Computed values

Formula  Symmetry  System  Method  Remark  Result  measured
monoclinic Mg3Si2  C2/c, no. 15  -  r2SCAN  -  unscreened Drude plasma frequency ħω_p 3.47 eV; minimum unscreened ħω_p over polarizations 2.71 eV; lowest-energy plasmon 14.25 eV; solar energy absorption of an opaque layer 44 %; daylight transmittance of a 10 nm film 9 %; width of the hyperbolic frequency range 0.00 eV  -
monoclinic Y2ScZr3N6(010) slab  C2/m, no. 12  4.9 Å thick layer  HISS+SOC  -  vacuum work function 2.5 eV  -
triclinic Nb2O2IBr3  P1, no. 1  uniaxial [010] strain of +3%, laterally clamped  CHGNet 0.3.0+D3(BJ) (machine-learned potential)  without LO-TO splitting  ω_max(Γ) 394 1/cm  -
monoclinic CaCrP2O7  P21/c, no. 14  -  PBEsol+U, of the electrons alone, at long wavelengths  -  optical refractive index 1.732; birefringence Δn 0.022  -
monoclinic C7H5Cl2O2Re  P21/m, no. 11  -  r2SCAN+rVV10  -  energy above the convex hull 233 meV/atom; E_coh 5.14 eV/atom; mass density 2.95 g/cm^3; formation energy with SOC -0.317 eV/atom  -
chalcopyrite CdSnP2  I-42d  -  diffusion Monte Carlo on cohesion (with LDA's fixed nodes)  -  DMC cohesive energy 2.99 eV/atom  -
hexagonal YZn3Sb3  P63/mmc, no. 194  -  r2SCAN+rVV10 shifted to the HSE06 gap  -  n_o(589 nm) 4.91; refractive index n_c at 589 nm 5.16  -
monoclinic Y3SnTe2  C2/c, no. 15  -  r2SCAN+rVV10  -  N_4d(E_F) of Y in states/(eV·Y atom) 0.51; N_5s(E_F) of Sn in states/(eV·Sn atom) 0.003; N_5p(E_F) of Sn in states/(eV·Sn atom) 0.12; N_5s(E_F) of Te in states/(eV·Te atom) 0.003; N_5p(E_F) of Te in states/(eV·Te atom) 0.058  -
tetragonal Ga3AlP4  I-42m, no. 121  temp. 300 K  r2SCAN  -  a-axis phonon thermal conductivity κ_ph 56 W/m-K; κ_L,b 56 W/m-K; c-axis lattice thermal conductivity 57 W/m-K  -
tetragonal Mg2SeS  I-42d, no. 122  -  r2SCAN shifted to the HSE06 gap  -  lowest photon energy with direct absorption coefficient α_dir ≥ 1 μm⁻¹ 4.02 eV; calculated energy difference ΔE (absorption onset minus band gap) 0.06 eV; lowest photon energy with direct absorption coefficient α_dir ≥ 10 μm⁻¹ 4.92 eV; direct contribution to the absorption coefficient at 589 nm 0.00 per μm; η_max of an ideal 0.5 μm thick solar cell (direct transitions only) 0.0 %  -
Mg3Rh2In2  R-3m  -  r2SCAN  -  Drude plasma frequency 5.18 eV; Fermi velocity v_F (rms) 6.63 ×10⁵ m/s; λ × ρ_0 12.9 ×10⁻¹⁶ Ω m²; min. plasma freq. 3.60 eV; highest plasma frequency ω_p in any direction 5.81 eV; ρλ product along the best axis 11.0 ×10⁻¹⁶ Ω m²  -
tetragonal Hf2Pd2GaSb  I-42d, no. 122  temp. 300 K  r2SCAN  -  median free path of the heat carriers 85 nm; median phonon group velocity (heat-carrying modes) 2.3 km/s; median τ_ph (heat carriers) 28 ps  -
monoclinic NaTl2Cr3F12  C2/m, no. 12  -  r2SCAN+U  -  ΔE to next VB (same spin) 0.00 eV  -
valentinite (antimony sesquioxide)  -  -  r2SCAN  -  K 21.7 GPa  bulk modulus 40 GPa (orthorhombic beta (valentinite), powder, 300 K, synchrotron XRD in diamond anvil cell)
orthorhombic Mg3Ga6Al  Immm, no. 71  -  r2SCAN  -  imaginary part of the interband dielectric function at 0.5 eV 124; imaginary part of the interband dielectric function at 0.75 eV 115; imaginary part of the interband dielectric function at 1 eV 85; imaginary part of the interband dielectric function at 1.25 eV 55; imaginary part of the interband dielectric function at 1.5 eV 50; imaginary part of the interband dielectric function at 2 eV 34  -
orthorhombic Hf3ZrCo2  Pmc21, no. 26  -  r2SCAN  -  N_5d(E_F) of Hf in states/(eV·Hf atom) 0.64; N_4d(E_F) of Zr in states/(eV·Zr atom) 0.72; N_3d(E_F) of Co in states/(eV·Co atom) 0.55  -